Calculated properties

r2SCAN run on BeFeMo (Cmcm) finished: ρ_calc = 7.74 g cm⁻³, decomposition energy ΔEd (compound minus competing phases) = 102 meV/atom, cohesive energy of the solid = 4.76 eV atom⁻¹, DOS at the Fermi level = 0.53 per eV per atom
PBE+D3 run on ZnHgSnTe₃ (P3m1) finished: hole effective mass mh* harmonically averaged over directions = 0.234 m₀
PBEsol run on InLiSe₂ (R-3m) finished: C33 = 65.88 GPa, C44 = 25.13 GPa, νH = 0.225, polycrystalline P-wave velocity = 3.937 km s⁻¹, polycrystalline transverse sound velocity = 2.344 km s⁻¹, Debye characteristic temperature from elastic data = 279.5 K [experiment: InLiSe2 (Pna21): Debye temperature = 265 K (calorimetric, adiabatic microcalorimetry from 2 K)]
r2SCAN+rVV10 run on CdSiAs2 (Pna21) finished: ρ_calc = 5.08 g cm⁻³, decomposition energy ΔEd (compound minus competing phases) = -44 meV/atom, cohesive energy of the solid = 3.25 eV atom⁻¹ [experiment: CdSiAs2 (chalcopyrite, I-42d): density = 5.12 g/cm³ (from lattice constants)]
r2SCAN+rVV10 run on Zn₂Lu₃P₃S₂ (R3m) finished: calculated Eg = 0.53 eV
r2SCAN+rVV10 run on BaBr₂Cl (C2/m) finished: ΔEf = -2.05 eV atom⁻¹
r2SCAN run on LuOF (R-3m) finished: V/N = 12.5 Å^3/atom
PBEsol run on WMoC (P3m1) finished: C13 = 234.0 GPa, C33 = 538.1 GPa, C44 = 159.8 GPa, free-carrier plasma energy averaged over all directions = 6.756 eV, intraband plasma frequency ωp (E ∥ ab) = 6.206 eV, Drude plasma frequency for light polarized along c = 7.739 eV
PBEsol run on PtNa₂H₄ (I4/mmm) finished: C33 = 48.45 GPa, C44 = 10.35 GPa, νH = 0.275, polycrystalline P-wave velocity = 3.073 km s⁻¹, polycrystalline transverse sound velocity = 1.713 km s⁻¹, Debye characteristic temperature from elastic data = 242.8 K
PBEsol run on HgK₂O₂ (I4/mmm) (remark: without LO-TO splitting) finished: highest optical phonon frequency at Γ = 615 cm⁻¹
HSE06 run on BrCl (P-1) finished: calculated direct band gap = 2.47 eV
r2SCAN run on BiAcF₆ (Pm-3) finished: high-frequency dielectric constant = 3.55, frequency of the lowest-lying optic mode at the zone centre = -147 cm⁻¹, highest zone-centre phonon wavenumber with the longitudinal-optical (LO) correction = 526 cm⁻¹
PBE run on AlNiNb (Cmcm) finished: ρ_calc = 6.94 g cm⁻³, decomposition energy ΔEd (compound minus competing phases) = -13 meV/atom, cohesive energy of the solid = 5.52 eV atom⁻¹, DOS at the Fermi level = 1.09 per eV per atom
r2SCAN run on ReZrSi (P-62m) finished: ρ_calc = 10.57 g cm⁻³, decomposition energy ΔEd (compound minus competing phases) = -155 meV/atom, cohesive energy of the solid = 6.74 eV atom⁻¹, DOS at the Fermi level = 0.24 per eV per atom
r2SCAN+rVV10 run on PtCs₂Kr (Fm-3m) finished: G = 9 GPa, Young's modulus = 24 GPa
a learned potential, quasi-harmonic to first order, on a structure that the potential relaxed and DFT didn't run on Sn₁₂Au₄Ba (Im-3) finished: linear thermal expansion coefficient αc at 300 K calculated with a machine learning interatomic potential = 11.5 ppm/K
r2SCAN+rVV10 run on KTcF5 (C2/c) finished: ρ_calc = 3.73 g cm⁻³, decomposition energy ΔEd (compound minus competing phases) = 10 meV/atom, cohesive energy of the solid = 4.42 eV atom⁻¹
r2SCAN run on Ru₃Co₃Y₂B₄ (P2/m) finished: ρ_calc = 8.08 g cm⁻³, decomposition energy ΔEd (compound minus competing phases) = 36 meV/atom, cohesive energy of the solid = 5.97 eV atom⁻¹, DOS at the Fermi level = 0.45 per eV per atom
PBEsol run on β-NaN₃, [0001] axis strained by +3%, remaining dimensions unchanged finished: calculated Eg = 3.92 eV
r2SCAN+rVV10 run on SmOCl (R-3m) (remark: 4f moments left out) finished: net magnetization = 0.00 Bohr magnetons per atom
r2SCAN run on CoF₃ (C2) finished: ΔEf = -2.12 eV atom⁻¹ [experiment: CoF3 (R-3c): formation enthalpy = -790 kJ/mol (298 K)]
PBE run on (0001) Pa₂Th₂CsAs₅ surface (R-3m) finished: work function = 1.08 eV
HSE06 run on Cu₂SiS₃ (Cmc2₁) finished: V/N = 17.9 Å^3/atom
an estimate of Ce³⁺'s light (PBEsol ΔSCF and a learned potential's force constants) run on YOCl (R-3m) finished: estimated Ce³⁺ Stokes shift = 0.26 eV, estimated FWHM of each of the two Ce³⁺ emission bands at 300 K = 203 meV